crystal; space group; system; lab value; method; remark; cell volume per atom [Å^3/atom]
ScInN2; P4/mmm; 1 + 1 superlattice; -; DFT (LDA); -; 12
PtCs₄CN₂; C2/m, monoclinic; -; -; DFT (r2SCAN); -; 36
Pt₂YSi; Cmcm, orthorhombic; -; -; DFT-PBE; -; 19
LiAsF₆; R3̄, rhombohedral; -; -; DFT (LDA); doubtful: the pseudopotential, basis or grid may have caused an error; 11
TlAu₂C₃N₃; Cm, monoclinic; -; -; DFT (r2SCAN); -; 20
BaPb2P2; P-3m1; -; -; DFT-PBEsol; -; 30
PbRb₂O₂F₂; Pbam, orthorhombic; -; -; DFT (r2SCAN); -; 19
AlScN₂; P3m1, trigonal; (0001) in-plane biaxial strain of -3%; -; PET-OMat-S (machine-learned potential); -; 12
Ni2NBr; P3m1; at 10 GPa; -; PET-MAD-S 1.6 (machine-learned potential); -; 13
TaTiC₂; P4/mmm, tetragonal; -; -; DFT-PBEsol; -; 10
La₂Se₃; P3̄m1, trigonal; -; -; DFT-PBEsol; -; 29
MoScC₂; Cmcm, orthorhombic; -; -; DFT (r2SCAN); -; 11
fcc Zr; -; -; Zr (Im-3m): volume 23.72 Å³/atom (diffraction); AM05; -; 22
TiO₂(B); -; -; TiO2 (P42/mnm): volume 10.40 Å³/atom (diffraction); Buckingham (force field); -; 12
AuBaGe; Imm2, orthorhombic; -; -; DFT (r2SCAN); -; 27
MnCe₂N₃; Immm, orthorhombic; -; volume 13.41 Å³/atom (diffraction); DFT (r2SCAN); -; 14
NiMn2Cr2O8; P-1; -; -; DFT (r2SCAN); -; 10
hexagonal CdS; -; under 1.5 GPa; CdS (P63mc) at ambient pressure: volume 25.12 Å³/atom (diffraction); PET-OMAD-S (machine-learned potential); -; 24
NaH; Fm-3m; -; volume 14.53 Å³/atom (diffraction); DFT-PBEsol; -; 14
Zn₂P₂S₆; C2/m, monoclinic; -; -; optB86b-vdW; -; 20
monoclinic Ga₂O₃; -; -; volume 10.44 Å³/atom (273 K, diffraction); hybrid DFT (HSE06); -; 11
Nb₃Ti₂; I4/mmm, tetragonal; -; -; DFT (r2SCAN); -; 18
GaZnPt; I4/mmm, tetragonal; -; -; DFT (r2SCAN); -; 17
CoNb2O6; C2/c; -; CoNb2O6 (Pbcn): volume 11.32 Å³/atom (diffraction); r2SCAN+U; -; 12